With DFT-PBEsol, we obtain for GaRhLi$_{2}$ in F$\bar{4}$3m a volume of 13 Å³ per atom. In experiments on GaRhLi2 (F-43m), the volume is 13.72 Å³/atom (diffraction).
With DFT-r2SCAN, we obtain for In$_{3}$MgBa in I4mm a formation energy of -0.5 eV per atom.
Calculations on a small hole polaron in ordered Sc$_{0.25}$Ga$_{0.75}$N in Cm with DFT-r2SCAN (remark: no self-trapped carrier was found) yield a trapping energy of 0.00 eV.
Calculations on InAuNiY in F$\bar{4}$3m with DFT-r2SCAN yield a colour CIELAB (L*) of 81, a colour CIELAB (a*) of -2, a colour CIELAB (b*) of 19 and a colour CIELAB (C*) of 19.
Calculations on Hf$_{2}$SiO in P6$_{3}$/mmc with BEEF-vdW yield a lowest optical phonon at the zone centre (negative if imaginary) of 58.64 cm⁻¹.
Calculations on PuCdCl$_{6}$ in C2/m with r2SCAN+rVV10 yield a net magnetic moment of 0.5 μB per atom.
Calculations on the (021) surface of Re5PtB in Cmcm with DFT-r2SCAN yield a surface energy of 3.0 J/m².
With MS0, we obtain for B2 BiLa a volume of 32 Å³ per atom.
Calculations on PbLi$_{2}$I$_{4}$ in C2/m with r2SCAN+rVV10 yield a mean electron effective mass of 0.37 electron masses.
Calculations on phenakite-type MoLi$_{2}$O$_{4}$ with DFT-r2SCAN yield an energy above hull of 0.0 meV/atom, a cohesive energy of 5.20 eV/atom and a density of 3.07 g/cm³. As measured, MoLi2O4 (R-3) has a density of 3.03 g/cm³ (single crystal).
Calculations on Ca4Ag3Sn in Pm with DFT-r2SCAN yield a formation energy of -0.4 eV per atom.
With DFT-r2SCAN, we obtain for Sc$_{3}$AsSe$_{2}$ in Immm a shear modulus of 53.0 GPa, a Young's modulus of 132 GPa, a Poisson ratio of 0.25, a density of 4.97 g/cm³, a hydrostatic bulk modulus of 86.9 GPa and a universal anisotropy index of 0.72.
With r2SCAN+rVV10, we obtain for Ba3Sb2 in P-3m1 (at 300 K) a cubic forces at classical thermal displacements percent of harmonic of 20, a four phonon percent of heat carrying phonons scattering of 11 and a tunnelling percent of conductivity of 7.
Calculations on TbAsS in Pnma with DFT-r2SCAN yield a formation energy of -1.8 eV per atom.
Calculations on the (110) surface plane of Dy3SnC in Pm-3m (terminated by half a plane of Dy over DySnC) with DFT-r2SCAN yield a work function of 2.6 eV.
With DFT-r2SCAN, we obtain for cubic ReO$_{3}$ a shear modulus of 139 GPa, a Young's modulus of 355 GPa, a Poisson ratio of 0.28, a density of 7.40 g/cm³, a hydrostatic bulk modulus of 267 GPa and a universal anisotropy index of 2.9. In the lab, it shows a shear modulus of 125.76 GPa (cubic, 293 K, Hill average from single-crystal elastic constants, resonance), a Poisson's ratio of 0.212 (cubic, 300 K, Hill average from single-crystal elastic constants, ultrasonic pulse), a density of 7.43 g/cm³ and a bulk modulus of 211 GPa (from measured elastic constants).